Calculated properties

| formula | space group | case | functional | remark | result | observed |
|---|---|---|---|---|---|---|
| MoTiGe | Pmm2 | - | DFT-r2SCAN | - | enthalpy of formation -0.44 eV/atom | - |
| NpIn3Cl7 | Cm | neptunium-237 Mössbauer spectra | DFT-r2SCAN | - | Np isomer shift relative to NpAl2 0.00 mm/s | - |
| Ti6Ge2Si | P-62m | - | DFT-PBEsol | - | elastic stiffness c33 192.8 GPa; elastic stiffness c44 96.84 GPa; VRH Poisson's ratio 0.260; polycrystalline P-wave velocity 6.855 km/s; polycrystalline transverse sound velocity 3.905 km/s; Debye characteristic temperature from elastic data 516.1 K | - |
| RhTiSi | Pnma | - | DFT-r2SCAN | - | high-frequency edge of the phonon DOS 420 cm^-1; arithmetic mean of the phonon frequencies 237 cm^-1; Debye temperature from the mean phonon frequency 454 K; maximum phonon gap 59 cm^-1; ZPVE 44.0 meV/atom; specific heat cv at 298 K 0.370 J g⁻¹ K⁻¹ | - |
| Ca5SbP2 | Fmmm | - | optB86b-vdW | - | average DOS within approximately ±0.4 eV of the Fermi level 0.285 states/eV per atom | - |
| NiSnO3 | R-3 | - | r2SCAN+U | - | net magnetization 0.00 μB per atom | - |
| Cd2MgSeTe2 | Cm | - | DFT-r2SCAN | - | conduction-band effective mass 0.14 m0 | - |
| SnPbK2P2 | P3m1 | - | DFT-PBEsol | doubtful | εs 12.8 | - |
| IrTl3F7 | Cm | - | r2SCAN+rVV10 shifted to the HSE06 gap | - | refractive index extrapolated to infinite wavelength 1.91; ε∞ 3.66; optical constant n at 589 nm 2.02; long-wavelength birefringence 0.139; Δn(589 nm) 0.537; direct-transition absorption onset at α = 1 × 10⁴ cm⁻¹ 1.62 eV | - |
| AgCdInSe3 | Cm | - | r2SCAN+rVV10 | - | convex hull distance ΔE_hull 14 meV/atom; atomization energy per atom 3.10 eV/atom; density 5.67 g/cm³ | - |
| InSiAs | Imm2 | - | r2SCAN+rVV10 | - | convex hull distance ΔE_hull 93 meV/atom; atomization energy per atom 3.66 eV/atom; density 4.80 g/cm³ | - |
| PbSrP | P4/nmm | at 3 gigapascals | DFT-r2SCAN | - | cell parameter a 4.347 Å; cell length c 8.994 Å; density 6.366 g/cm³; average nearest-neighbor distance 2.677 Å; distance from lead to the closest atom in its first coordination shell 2.523 Å; first-shell Pb bond distance (max.) 2.523 Å | - |
| NpU2N6 | C2/m | - | r2SCAN shifted to the HSE06 gap | - | calculated absorption edge offset above Eg 0.64 eV; direct-transition absorption onset at α = 10 × 10⁴ cm⁻¹ 1.83 eV; coefficient of direct absorption for 589 nm light 14 per μm; ideal solar cell efficiency for a 0.5 μm thick absorber with direct absorption only 18.0 % | - |
| L12 Pd3Fe | - | at 7.5 gigapascals | DFT-r2SCAN | - | net magnetization 1.10 μB per atom | Pd3Fe (Pm-3m) at ambient pressure: net moment = 1.1 μB/atom (reduced to 0 K, by magnetic induction measurements) |
| V4AlTe8 | F-43m | - | DFT-HSE06 | - | calculated band gap Eg 0.30 eV | - |
| cubic ZrO2(110) on top of ScNbO4(110) | - | - | r2SCAN+rVV10 | - | W_sep 3.24 J/m2; minimum atom–atom distance between film and substrate 2.00 Å; interface dipole -1.13 eV | - |
| AuCa2N | Cmcm | - | DFT-r2SCAN | - | bulk elastic modulus 65 GPa | - |
| B0.8Y0.2O1.5 on 4H-SiC | - | - | r2SCAN with hybrid band edges | a learned potential made the glass; this method failed a lab check: barrier for electrons | CBO (barrier for electrons) 2.699 eV | - |
| KGeNbO5 | P-1 | - | r2SCAN+rVV10 | - | V/N 13.2 Å^3/atom | - |
| B2 MgAg | Pm-3m | - | DFT-r2SCAN | - | ρ(300 K) 3.8 micro-ohm cm | resistivity = 4.873 μΩ cm |
| Ga2Mg4Ca | P4_2/mnm | - | DFT-r2SCAN | - | V/N 22.5 Å^3/atom | - |
| Na2Rb2SI2 | I4/mmm | - | r2SCAN+rVV10 | - | mean Rb Bader volume 30.9 Å^3; mean Na Bader volume 11.2 Å^3; mean S Bader volume 43.1 Å^3; mean I Bader volume 64.5 Å^3 | - |
| In2S | C2/m | - | WC | - | calculated band gap Eg 0.00 eV | - |
| Na2InSbIBr5 | P1 | - | PET-MAD-S 1.6 (machine-learned potential) | - | enthalpy of formation -1.19 eV/atom | - |